TiTa₂V₃N₆ in P3m1 / PBEsol+DMFT / electronic heat capacity coefficient γ 9.18 mJ/(mol K²)
BaLaGa₃O₇ in Cmm2 / DFT (r2SCAN) / isochoric heat capacity (50 K) 52 J/(mol K) / isochoric heat capacity (100 K) 116 J/(mol K) / isochoric heat capacity (200 K) 193 J/(mol K) / isochoric heat capacity (298 K) 235 J/(mol K) / isochoric heat capacity (600 K) 278 J/(mol K) / isochoric heat capacity (1000 K) 292 J/(mol K)
RhNi3 in P63/mmc, (10-10) surface, 8.8 Å film / PBEsol+DMFT / electronic heat capacity coefficient γ 51.80 mJ/(mol K²)
SrPd₂Zn₃ in P6/mmm / DFT (r2SCAN) / energy above hull 0.0 meV/atom / cohesive energy 2.96 eV/atom / states at Fermi level 0.42 per eV per atom / unenhanced Sommerfeld coefficient 5.94 mJ/(mol K²) / density 7.50 g/cm³
B3 BeTe / DFT (r2SCAN) / volume at 300 K 22.92 Å³/atom / density at 300 K 4.95 g/cm³ / static bulk modulus 59 GPa / bulk modulus at 0 K 58 GPa / bulk modulus at 300 K 57 GPa / heat capacity at constant pressure at 300 K 42.0 J/(mol K); vs observed: density 5.09 g/cm³ (zincblende, calculated (X-ray) density), bulk modulus 66.8 GPa (zinc blende (B3), powder, 300 K)
amorphous Al68Si32 oxide / r2SCAN+rVV10 (remark: a learned potential made the glass) / vibrational entropy at 300 K 1.62 k_B per atom / zero-point energy 95.7 meV/atom
Al3GaPAs3 in R3m / DFT (PBEsol) / lowest optical phonon at the zone centre (negative if imaginary) 58.77 cm⁻¹ / mean linear thermal expansion coefficient at 300 K 4.434 10⁻⁶/K / thermal expansion coefficient across the c axis at 300 K 4.604 10⁻⁶/K / thermal expansion coefficient along the c axis at 300 K 4.092 10⁻⁶/K / mean Grüneisen parameter at 300 K 0.602 / heat capacity at constant pressure at 300 K 176.64 J/(mol K)
Ta₂O₅ in C2/c / r2SCAN, harmonic / ratio of the lowest phonon gap's upper edge to its lower (1 if there is no gap) by r2SCAN 1 / zero-point energy by r2SCAN 67.7 meV per atom / vibrational entropy at 298 K by r2SCAN 144.2 J/(mol K); vs observed: Ta2O5 (phase not stated): standard entropy 34.2 cal/(mol K) (298 K)
MoIr₂ in Pnma / DFT (r2SCAN) / energy above hull 0.0 meV/atom / cohesive energy 6.99 eV/atom / states at Fermi level 0.39 per eV per atom / unenhanced Sommerfeld coefficient 2.76 mJ/(mol K²) / density 18.3 g/cm³ / formation energy with spin-orbit coupling -0.359 eV/atom
CaSc₂Au₄In in R-3m / DFT (r2SCAN) / energy above hull 106 meV/atom / cohesive energy 4.01 eV/atom / states at Fermi level 0.36 per eV per atom / unenhanced Sommerfeld coefficient 6.72 mJ/(mol K²) / density 10.6 g/cm³ / formation energy with spin-orbit coupling -0.747 eV/atom
Zr₅Si₃B in P6₃/mcm / DFT (r2SCAN) / energy above hull 79 meV/atom / cohesive energy 6.28 eV/atom / states at Fermi level 0.61 per eV per atom / unenhanced Sommerfeld coefficient 12.96 mJ/(mol K²) / density 5.80 g/cm³
Nb₅Ru₆Ge in Immm / DFT (r2SCAN) / energy above hull 24 meV/atom / cohesive energy 6.48 eV/atom / states at Fermi level 0.76 per eV per atom / unenhanced Sommerfeld coefficient 21.5 mJ/(mol K²) / density 10.3 g/cm³
La₃RuPt₂Sn₃ in P-62m / DFT (r2SCAN) / energy above hull 0.0 meV/atom / cohesive energy 5.37 eV/atom / states at Fermi level 0.59 per eV per atom / unenhanced Sommerfeld coefficient 12.51 mJ/(mol K²) / density 9.88 g/cm³ / formation energy with spin-orbit coupling -0.997 eV/atom
FeNi5Ir6 in Immm / DFT (r2SCAN) / energy above hull 63 meV/atom / cohesive energy 5.88 eV/atom / states at Fermi level 0.84 per eV per atom / unenhanced Sommerfeld coefficient 23.9 mJ/(mol K²) / density 16.53 g/cm³ / formation energy with spin-orbit coupling -0.006 eV/atom
Ru₂Rh in Cm / DFT (r2SCAN) / energy above hull 20 meV/atom / cohesive energy 6.00 eV/atom / states at Fermi level 0.85 per eV per atom / unenhanced Sommerfeld coefficient 6.00 mJ/(mol K²) / density 12.46 g/cm³
Si–Se–S glass (21 at.% Si, 21 at.% Se and 58 at.% S) / r2SCAN+rVV10 (remark: a learned potential made the glass) / vibrational entropy at 300 K 3.75 k_B per atom / zero-point energy 47.0 meV/atom
YScAl in Cmcm / DFT (r2SCAN) / energy above hull 37 meV/atom / cohesive energy 4.23 eV/atom / states at Fermi level 0.81 per eV per atom / unenhanced Sommerfeld coefficient 5.76 mJ/(mol K²) / density 3.70 g/cm³
RuIr5Ga6 in Immm / DFT (r2SCAN) / energy above hull 0.0 meV/atom / cohesive energy 5.38 eV/atom / states at Fermi level 0.15 per eV per atom / unenhanced Sommerfeld coefficient 4.2 mJ/(mol K²) / density 14.92 g/cm³ / formation energy with spin-orbit coupling -0.443 eV/atom
Hf₂RuAu₃ in P4mm / DFT (r2SCAN) / energy above hull 56 meV/atom / cohesive energy 5.45 eV/atom / states at Fermi level 0.20 per eV per atom / unenhanced Sommerfeld coefficient 2.88 mJ/(mol K²) / density 16.35 g/cm³ / formation energy with spin-orbit coupling -0.597 eV/atom
Mo₂CuAl in I4/mmm, lattice fixed to that of V₂CuAl / PBEsol+DMFT / electronic heat capacity coefficient γ 4.856 mJ/(mol K²)
Ca5Zn4Ga in P4/mmm / DFT (r2SCAN) / energy above hull 41 meV/atom / cohesive energy 2.19 eV/atom / states at Fermi level 0.57 per eV per atom / unenhanced Sommerfeld coefficient 13.4 mJ/(mol K²) / density 3.62 g/cm³
EuFe2As2 in I4/mmm / DFT (r2SCAN) / isochoric heat capacity (50 K) 44.0 J/(mol K) / isochoric heat capacity (100 K) 83.0 J/(mol K) / isochoric heat capacity (200 K) 110.5 J/(mol K) / isochoric heat capacity (298 K) 118.0 J/(mol K) / isochoric heat capacity (600 K) 123.0 J/(mol K) / isochoric heat capacity (1000 K) 124.0 J/(mol K)
Mg₂NbO₃ in P-3m1 / PBEsol+DMFT / electronic heat capacity coefficient γ 2.832 mJ/(mol K²)
ScPdP in P-62m / PBEsol+DMFT / electronic heat capacity coefficient γ 0.885 mJ/(mol K²)
Ti₃Au in P4/mmm, (001)-plane biaxial strain: -1% / PBEsol+DMFT / electronic heat capacity coefficient γ 15.404 mJ/(mol K²)
ReCoB₂ in Amm2 / PBEsol+DMFT / electronic heat capacity coefficient γ 6.488 mJ/(mol K²)
Ba2ErCu4O8 in Cmmm / DFT (r2SCAN) / energy above hull 0.0 meV/atom / states at Fermi level 0.15 per eV per atom / unenhanced Sommerfeld coefficient 5.2 mJ/(mol K²) / density 6.85 g/cm³ / net moment without 4f moments 0.00 μB per formula unit
Ta₂Ru₅CuB₂ in P4/mbm / DFT (r2SCAN) / energy above hull 27 meV/atom / cohesive energy 6.78 eV/atom / states at Fermi level 0.62 per eV per atom / unenhanced Sommerfeld coefficient 14.7 mJ/(mol K²) / density 12.57 g/cm³ / formation energy with spin-orbit coupling -0.410 eV/atom
Ag₇NiF₁₂ in R-3 / r2SCAN+U / vibrational entropy (50 K) 120 J/(mol K) / vibrational entropy (100 K) 280 J/(mol K) / vibrational entropy (200 K) 532 J/(mol K) / vibrational entropy (298 K) 708 J/(mol K) / vibrational entropy (600 K) 1042 J/(mol K) / vibrational entropy (1000 K) 1292 J/(mol K)
V4RuGa in P4/mmm / DFT (r2SCAN) / energy above hull 74 meV/atom / cohesive energy 4.92 eV/atom / states at Fermi level 0.42 per eV per atom / unenhanced Sommerfeld coefficient 5.94 mJ/(mol K²) / density 7.60 g/cm³
CuPN2 in I-42d / r2SCAN, harmonic / ratio of the lowest phonon gap's upper edge to its lower (1 if there is no gap) by r2SCAN 1.05 / zero-point energy by r2SCAN 91.8 meV per atom / vibrational entropy at 298 K by r2SCAN 64.0 J/(mol K)
ZrPdAuIn in F-43m, (111)-plane biaxial strain: +2% / PBEsol+DMFT / electronic heat capacity coefficient γ 3.700 mJ/(mol K²)